According to r2SCAN, ilmenite-type calcium stannate has a density of 5.14 g/cc, an energy relative to competing phases of 12 meV per atom and an E_coh of 5.23 eV per atom. As measured, CaSnO3 (perovskite type, Pnma) has a density of 5.572 g/cm³ (X-ray cell volume). According to r²SCAN+rVV10, MnBiSe2 (R-3m) has a real part of the dielectric constant at a wavelength of 633 nm of 1.3 and an Im(ε) at 633 nm of 11. According to r2SCAN, Zn2Au5Pd (Pbam) has a DOS at the Fermi level (SOC included) of 0.36 per eV per atom. At the r²SCAN+U level, PuAgTlCl5 (C2/c) shows a theoretical lowest direct bandgap of 1.94 eV and a theoretical Eg (with SOC) of 1.79 eV. At the PBEsol level, PbCN2 (P63/mmc) shows an average volume per atom of 17.1 Å³/atom. In the lab, PbCN2 (Pna21) shows a volume of 15.75 Å³/atom (diffraction). According to r²SCAN+SOC, electrons in the conduction band of sodium sulfide (Pnma) has a maximum S²σ/τ at 600 K of 6.0 ×10¹⁰ W/(m K² s) and a maximum S²σ/τ at 900 K of 11 ×10¹⁰ W/(m K² s). According to r2SCAN, CoGeN2 (P6_3/mmc) has a lowest optical-branch frequency at the BZ center (negative for an imaginary mode) of 78.25 cm^-1. According to r2SCAN, the (510) surface of Hf5N2 (C2/c) (remark: on (510)) has a r2SCAN activation energy for H2O dissociation from the gas phase of 0.00 eV. At the r2SCAN level, MgTi2FeIr2Al2 (P-4m2) shows a single-crystal elastic constant C11 of 303 GPa, a single-crystal elastic constant C12 of 60.8 GPa, a single-crystal elastic constant C13 of 130 GPa, a single-crystal elastic constant C33 of 218 GPa, a single-crystal elastic constant C44 of 127 GPa and a single-crystal elastic constant C66 of 47.7 GPa. At the r²SCAN+U level, CaCrF4 (I4/mcm) (at 300 K) shows a lattice contribution to the thermal conductivity of 4.9 W/(m·K), a lattice thermal conductivity κ_pure of isotopically pure material of 4.9 W/(m·K), a lattice thermal conductivity at a crystallite size of 100 nm of 3.6 W/(m·K), a phononic thermal diffusivity of 1.8 mm²/s, a heat capacity at constant volume (Cv) of 2.74 MJ/(m³ K) and a heat-capacity-weighted anharmonic linewidth-to-frequency ratio in percent of 2.8. At the r2SCAN level, a neutral O vacancy defect (v_O) in Al2La3O7 (I4/mmm) (oxygen-rich environment) shows a formation energy of 6.42 eV. At the r2SCAN level, ThGeSe (I4/mmm) shows an average volume per atom of 24.2 Å³/atom. At the r²SCAN+U level, wolframite-type iron(III) niobate shows an effective electron mass at 4° to the c direction of 10 mₑ, an electron effective mass me* along the b direction of 14 mₑ and an electron effective mass at 4° from the normal to the bc plane of 29 mₑ. At the r2SCAN level, KZn(HPO4)(H2PO4)·H2O (P-1) shows a frequency of the strongest IR mode of 2885 cm^-1, an integrated IR intensity (strongest peak) of 4126 km/mol, a summed IR intensity ΣI_IR of 19687 km/mol and a maximum polar LO phonon wavenumber of 3591 cm^-1. According to r2SCAN, ZnLa2Si3 (P-6m2) has a CIE 1976 lightness of 77, an a* (CIELAB colour) of 1, a b* (CIELAB color) of 1 and a chroma (C*ab) of 1. According to r²SCAN+rVV10, Y2BaS4 (Pnma) has a √⟨u_a²⟩ of S at 298 K of 0.093 angstrom, an rms displacement of S along the b axis at 298 K of 0.087 angstrom and a √⟨u_c²⟩ of S at 298 K of 0.092 angstrom.